First-principles data

Task: estimate the DFT (r2SCAN) result for Ca₃LaAu₂ (Pmc2₁, orthorhombic).
Answer: daylight through a 10 nm film 40 %, width of hyperbolic range 0.00 eV and mean interband ε2 from 800 to 2500 nm 40

Task: estimate the DFT (r2SCAN) result for a (001) slab of La₂RuRh₃As₄ (P4̄m2, tetragonal) (a half-occupied layer of La termination above As).
Answer: work function 1.98 eV

Task: estimate the DFT (r2SCAN) result for KNaS (Pnma, orthorhombic).
Answer: mean on site force constant (K) 33 N/m, mean on site force constant (Na) 42 N/m and mean on site force constant (S) 59 N/m

Q: What does DFT (PBEsol) give for LaPd5Sn2 (I4/mmm)?
A: The density of states within about 0.4 eV of the Fermi level is 0.356 states/eV per atom, the shear modulus (Hill average) is 32.08 GPa, the Young's modulus (Hill average) is 89.00 GPa, the highest zone-centre vibration of the computed cell is 189.3 cm⁻¹, the Poisson's ratio (Hill average) is 0.387 and the longitudinal speed of sound in a polycrystal is 4.073 km/s.

Q: What does HSE06 + spin-orbit coupling give for AuSnAs (C2, monoclinic)?
A: The undoped Seebeck coefficient (best conducting, 300 K) is 15 μV/K, the undoped Seebeck coefficient (best conducting, 600 K) is 25 μV/K, the undoped Seebeck coefficient (best conducting, 900 K) is 26 μV/K, the undoped Seebeck coefficient (second, 300 K) is -156 μV/K, the undoped Seebeck coefficient (second, 600 K) is -133 μV/K and the undoped Seebeck coefficient (second, 900 K) is -94 μV/K.

Q: What does hybrid DFT (HSE06) give for PdSiSe (Pca2₁, orthorhombic)?
A: The calculated band gap is 0.40 eV.

Task: estimate the DFT (r2SCAN) result for LaCo₂As₂ (P4/nmm, tetragonal).
Answer: absorption of a small sphere in water (400 to 700 nm) 15 μm²/μm³ and absorption of a small sphere in water (700 to 1350 nm) 7.7 μm²/μm³

Q: What does GW (G₀W₀@PBE) give for Cs2HgSe2 (I4/mmm)?
A: The calculated smallest direct gap is 3.500 eV.
In the lab, Cs2HgSe2 (Pbam) shows a band gap of 2.9 eV (powder, diffuse reflectance).

Q: What does r2SCAN+rVV10 give for amorphous As₄₂Se₃₅Te₂₃ (remark: a learned potential made the glass)?
A: The density is 4.83 g/cm³.

Task: estimate the hybrid DFT (HSE06) result for LaZnF₅ (C2/c, monoclinic).
Answer: calculated least direct gap 7.57 eV and calculated band gap with spin-orbit coupling 7.55 eV

Q: What does PBE0 give for scandium substituting for hafnium complexed with a vacant oxygen site in HfO₂ (Pca2₁, orthorhombic)?
A: The transition level above valence band (+2/+1) is 0.78 eV, the transition level above valence band (+1/0) is 4.47 eV, the transition level above valence band (0/-1) is 4.71 eV and the transition level above valence band (-1/-3) is 5.95 eV.

Q: What does DFT (PBEsol) give for TiAgCu₄ (F4̄3m, cubic) (shear strain of +4.5% between the [001] and [110] directions)?
A: The lowest optical phonon at the zone centre (negative if imaginary) is 91.44 cm⁻¹.

Task: estimate the DFT (r2SCAN) result for CuGa8 (I4/mmm).
Answer: energy of formation 0.13 eV/atom

Task: estimate the r2SCAN + spin-orbit coupling result for dravite tourmaline NaMg₃Al₆Si₆O₁₈(BO₃)₃(OH)₄.
Answer: valence spin splitting 0.00 meV and conduction spin splitting 0.00 meV

Q: What does DFT (r2SCAN) give for an electron trapped by its own lattice distortion in NASICON-type RbZr₂(PO₄)₃?
A: The trapping energy is 0.84 eV, the level below conduction band is 1.95 eV, the distortion energy is 1.11 eV and the hopping barrier is 0.31 eV.

Task: estimate the DFT (r2SCAN) result for SmPtSn (Pnma).
Answer: unscreened plasma energy of free electrons 3.62 eV, least unscreened plasma energy over polarisations 2.95 eV, lowest plasmon 13.80 eV, plasmonic quality −ε1/ε2 at 633 nm 0.02, sunlight absorbed by an opaque piece 49 % and daylight through a 10 nm film 36 %